Computed values

Task: estimate the r²SCAN+rVV10 result for RbBeInCl4 (space group P21/m).
Answer: absolute value of the nuclear quadrupole coupling constant of beryllium 0.062 MHz, highest Be NQR frequency 0.032 MHz, EFG Vzz (In) 1.91 ×10²¹ V/m², ηQ(In) 0.79, absolute value of the nuclear quadrupole coupling constant of indium 35.7 MHz and highest In NQR frequency 5.64 MHz

Experiment gives Ca4GdO(BO3)3 (Cm) a density of 3.736 g/cm³ (single crystal, calculated from X-ray cell).
Q: What does r²SCAN give for Ca4GdO(BO3)3 (space group Cm)?
A: The convex hull distance ΔE_hull is 0.0 meV atom⁻¹, the atomisation energy per atom is 6.51 eV atom⁻¹ and the density is 3.76 g/cm^3.

Task: estimate the r²SCAN result for monoclinic NbCs2F6 (space group C2/m, No. 12).
Answer: formation energy -3.28 eV atom⁻¹

Experiment gives CoDy2BaO5 (Immm) a volume of 13.93 Å³/atom (diffraction).
Q: What does r²SCAN+U give for orthorhombic CoDy2BaO5 (space group Immm, No. 71)?
A: The V/N is 13.8 Å3/atom.

Task: estimate the r²SCAN result for triclinic strontium lithium aluminum nitride (space group P-1, No. 2).
Answer: high-frequency dielectric constant 4.61, phonon contribution to the static permittivity 8.88, refractive index (RI) 2.15, n_max − n_min 0.059, reflectivity below the band gap 0.133 and high-frequency polarizability α∞ 13.5 Å³ per formula unit

Q: What does r²SCAN give for the rhombohedral AlZr6O(0001) surface (space group R-3, No. 148)?
A: The workfunction is 4.14 eV.

Q: What does Boltzmann equation in the hybrid HSE06 give for cubic Al2BeS4 (space group Fd-3m, No. 227) (temperature: 300)?
A: The average lattice thermal conductivity at 300 K (HSE06) is 15.3 W m-1 K-1, the HSE06-BTE phonon thermal conductivity at 300 K, minimised over all directions is 15.33 W m-1 K-1, the κL,max/κL,min at 300 K (HSE06, BTE) is 1.00, the average phonon linewidth as a percentage of frequency at 300 K from a BTE calculation at the HSE06 level is 0.88 % and the proportion of lattice thermal conductivity due to interband phonon tunnelling at 300 K (Boltzmann transport, HSE06) is 3.24 %.

Task: estimate the PBEsol result for orthorhombic W2TaHfSi2 (space group Fmm2, No. 42).
Answer: lowest optical phonon frequency at Γ (imaginary shown as negative) 96.03 cm⁻¹, dimensionless electron–phonon coupling λel-ph 0.694 and mean free path le of conduction electrons at 300 K 2.693 nm

Q: What does r²SCAN+U give for YFe3(BO3)4 (space group P3121)?
A: The oxygen 2p occupation number per atom is 5.0 and the barycentre of the filled part of the O 2p band referenced to the valence band edge Ev is -3.15 eV.

Task: estimate the r²SCAN result for monoclinic barium bismuth oxyborate (space group P21/m, No. 11) (at 600 K).
Answer: median velocity of phonons carrying heat along the best-conducting direction 1.7 km s⁻¹ and median lifetime of heat-carrying phonons along the direction of highest thermal conductivity 2.4 ps

Task: estimate the HSE06 result for a substitutional F impurity at the O site in rhombohedral NaHf2As3O12 (space group R-3c, No. 167) (site 36f at 0.02 0.18 0.92).
Answer: trap level Et − Ev (+/-) 3.19 eV and trap depth Ec − Et (+/-) 3.01 eV

Task: estimate the r²SCAN result for tetragonal Zn2Sr3 (space group P4/mbm, No. 127).
Answer: ħω_p (intraband, unscreened) 2.75 eV, lowest plasmon energy ħω_pl 9.49 eV, LSPR quality factor −ε′/ε″ (λ = 633 nm) 1.3, solar absorptance of an opaque sample 31 % and visible light transmittance of a 10 nm film 51 %

Q: What does HSE06 give for La2Ga2IBr (space group P3m1)?
A: The calculated energy band gap is 0.00 eV.

Task: estimate the PBEsol+DMFT result for orthorhombic SnAu2Mn2Mg (space group Imm2, No. 44) (remark: not the ground state).
Answer: calculated energy band gap 0.00 eV

Task: estimate the r²SCAN+rVV10 result for tetragonal Hf2Si(211) covered by cubic Pt(110).
Answer: separation work 5.63 J/m^2, shortest interatomic distance across the interface 2.31 Å and contact potential Vc 1.21 eV

Task: estimate the r²SCAN result for the 119Sn Mössbauer spectrum of BaZnGa2Sn (space group Imm2).
Answer: Sn IS vs. CaSnO3 or SnO2 2.12 mm/s, electric quadrupole splitting at the tin nucleus 1.27 mm/s, EFG Vzz (Sn) -15.0 ×10²¹ V/m² and ηQ(Sn) 0.35

Task: estimate the r²SCAN+rVV10 result for triclinic SbH3SO4F6 (space group P-1, No. 2).
Answer: average QTAIM charge of Sb 3.41 e, average QTAIM charge of H 0.70 e, average QTAIM charge of S 4.05 e, average QTAIM charge of O -1.32 e and average QTAIM charge of F -0.71 e

Task: estimate the r²SCAN result for trigonal Zn2MgF6 (space group P-31m, No. 162).
Answer: highest phonon frequency ω_max 534 cm⁻¹, highest longitudinal-optic mode frequency at the Brillouin zone centre 534 cm⁻¹, arithmetic mean of the phonon frequencies 278 cm⁻¹, Debye temperature from the mean phonon frequency 533 K, largest frequency gap in the phonon band structure 0 cm⁻¹ and E_ZPE 51.7 meV atom⁻¹

Q: What does r²SCAN+U give for tetragonal CrLuO4 (space group I4122, No. 98)?
A: The Lu phonon band center is 125 cm⁻¹, the Cr phonon band center is 404 cm⁻¹ and the O phonon band center is 426 cm⁻¹.

Task: estimate the r²SCAN shifted to the HSE06 gap result for Mn(BH4)2 (space group I41/acd).
Answer: direct absorption onset at α = 1 μm⁻¹ 5.48 eV, calculated absorption onset energy minus bandgap 0.18 eV, direct absorption onset at α = 10 μm⁻¹ 5.69 eV, linear absorption coefficient (direct transitions, 589 nm) 0.00 per μm and ideal PCE at 0.5 μm absorber thickness (direct transitions only) 0.0 %

Task: estimate the r²SCAN+rVV10 result for Fm-3m Ag(111) on P63/mmc Na3As(0001).
Answer: shortest interatomic distance across the interface 2.64 Å and interface dipole 2.53 eV

Task: estimate the r²SCAN+rVV10 result for triclinic C5H11NO5S (space group P-1, No. 2).
Answer: hole mass mh at 12 degrees from [1−10] 2.1 m_e, hole mass mh at 11 degrees from [11−1] 4.1 m_e and hole mass mh at 4 degrees from [101] 16 m_e

Q: What does r²SCAN give for monoclinic TiNpSr2O6 (space group C2/m, No. 12)?
A: The calculated Eg (direct) is 1.36 eV.

Q: What does r²SCAN give for monoclinic AuCuSe2S2 (space group P21/m, No. 11) (at 300 K)?
A: The frequency below which phonons contribute 50% of κL is 35 cm⁻¹ and the frequency below which phonons contribute 90% of κL is 72 cm⁻¹.